| crystal | space group | case | functional | remark | result | experiment |
|---|---|---|---|---|---|---|
| CaSn2 | Cmmm | - | r2SCAN meta-GGA | - | calculated energy gap including spin-orbit interaction 0.00 eV | - |
| GaTe/HfS3 bilayer | - | - | r2SCAN+rVV10 | - | binding energy E_b 14.39 meV/Å²; vdW gap width 3.658 Å; interfacial dipole -0.035 eV | - |
| FePt (iron platinum) | I4_1/amd | - | r2SCAN meta-GGA | - | Fe spin moment magnitude (with SOC) 3.27 Bohr magnetons; Pt spin moment magnitude (with SOC) 0.45 Bohr magnetons; spin contribution to the total magnetic moment with SOC 3.58 μB per formula unit | - |
| BaPtSi2Sn | I4mm | - | r2SCAN meta-GGA | - | total DOS at the Fermi energy calculated with SOC 0.35 per eV per atom | - |
| AcLaSSe3Tl2 | Pm | - | MACE-MPA-0 (machine-learned potential) | - | cell volume per atom 33.5 Å³ per atom | - |
| Mo4NiTa | P3m1 | - | EAM (force field) | - | lowest Γ-point phonon frequency excluding acoustic modes (imaginary reported as negative) 23.45 cm^-1 | - |
| Al5AsInSb5 | P3m1 | (11-20) in-plane biaxial strain of +3%, no out-of-plane cell relaxation | DFT (PBEsol) | - | lowest Γ-point phonon frequency excluding acoustic modes (imaginary reported as negative) 30.58 cm^-1 | - |
| In2SnZn | P4/mmm | - | r2SCAN meta-GGA | - | total DOS at the Fermi energy calculated with SOC 0.44 per eV per atom | - |
| FeC2N2S2 | C2/m | - | PBEsol+SOC | not the ground state | density of states within about 0.4 eV of the Fermi energy 0.445 states/eV per atom; maximum site-projected spin moment 3.401 Bohr magnetons; largest absolute orbital contribution to an atom's magnetic moment 0.077 Bohr magnetons | ordered moment 4.95 μB (for Fe, 10 K, neutron powder diffraction) |
| GeRhTe | Pbca | Rh-site vacancy | r2SCAN with HSE06 band edges | - | (0/+) level relative to the valence band maximum 0.38 eV; (0/+) level's depth below the conduction band minimum 0.28 eV | - |
| Ce3Li3NpS8 | R-3m | - | r2SCAN meta-GGA | - | magnetization 0.20 T | - |
| B4HfIr3 | P6_3/m | neutral B on the Ir site, 32-atom supercell | DFT-LDA | - | density of states within about 0.4 eV of the Fermi energy 0.238 states/eV per atom | - |
| Mg4N4Ti | P-1 | N-site vacancy, Wyckoff 2i, at 0.34 0.32 0.53 in direct coordinates | DD-RSH-CAM | - | (2+/3+) level relative to the valence band maximum 0.73 eV; (2+/3+) level's depth below the conduction band minimum 2.52 eV; (+/2+) level relative to the valence band maximum 1.54 eV; (+/2+) level's depth below the conduction band minimum 1.71 eV; (0/+) level relative to the valence band maximum 3.00 eV; (0/+) level's depth below the conduction band minimum 0.25 eV | - |
| CuGaSeTe | Cc | temp. 600 K | r2SCAN+rVV10 | - | lattice thermal conductivity 4.0 W/m-K; lattice contribution to thermal conductivity in the isotopically pure limit 4.0 W/m-K; lattice thermal conductivity including grain-boundary scattering (100 nm grains) 2.3 W/m-K; lattice contribution to the thermal diffusivity 2.3 mm²/s; volumetric specific heat at constant volume 1.70 MJ/(m³ K); heat-capacity-weighted phonon–phonon linewidth in per cent of frequency 3.9 | - |
| Cl4FK2V | P4/mmm | neutral F-site vacancy, 32-atom supercell | DFT (PBEsol) | - | density of states within about 0.4 eV of the Fermi energy 0.367 states/eV per atom; degree of spin polarisation around E_F 100 %; total spin moment per cell 9 Bohr magnetons; maximum site-projected spin moment 1.709 Bohr magnetons | - |
| Ga2InTe3 | C2/m | - | r2SCAN + SOC | - | r2SCAN gap with SOC 1.21 eV | - |
| CuP2Sm | I4/mmm | - | r2SCAN meta-GGA | - | interband imaginary permittivity ε″ at 0.5 eV 17; interband imaginary permittivity ε″ at 0.75 eV 21; interband imaginary permittivity ε″ at 1 eV 15; interband imaginary permittivity ε″ at 1.25 eV 11; interband imaginary permittivity ε″ at 1.5 eV 12; interband imaginary permittivity ε″ at 2 eV 14 | - |
| CaSe6Sr5 | C2/m | (1 0 -1) surface, top layer CaSe6Sr5, then CaSe6Sr5, from the bulk band edges | HSE06 hybrid DFT | - | valence band maximum below the vacuum level 5.06 eV | - |
| GaI3InNa | P2_1/m | - | r2SCAN+rVV10 | - | enthalpy of formation -0.74 eV per atom | - |
| CoCuO4Tl2 | Fddd | - | r2SCAN+U+rVV10 | - | cell volume per atom 19.2 Å³ per atom | - |
| GaNiTe | R-3m | - | r2SCAN+rVV10 | - | Drude plasma frequency 4.72 eV; r.m.s. Fermi speed 6.68 ×10⁵ m/s; ρλ 15.0 ×10⁻¹⁶ Ω m²; lowest Drude plasma frequency 3.44 eV; maximum plasma energy ħω_p 5.24 eV; figure of merit ρλ along the optimal transport axis 12.2 ×10⁻¹⁶ Ω m² | - |
| AgAl4CoNiPt | Pmmm | superlattice, 1/1 stacking | DFT (PBEsol) | - | average distance between Ag and its 14 nearest neighbours 2.835 Å | - |
| AgS2V | P6_3/mmc | - | r2SCAN meta-GGA | - | average volume of silver atoms by Bader partitioning 21.2 Å^3; average volume of vanadium atoms by Bader partitioning 9.2 Å^3; average volume of sulfur atoms by Bader partitioning 19.7 Å^3 | - |
| RhPtIn4 | P4/mmm | (100) surface, ending in half a plane of RhIn2 over PtIn2 | r2SCAN meta-GGA | - | work function φ 4.21 eV | - |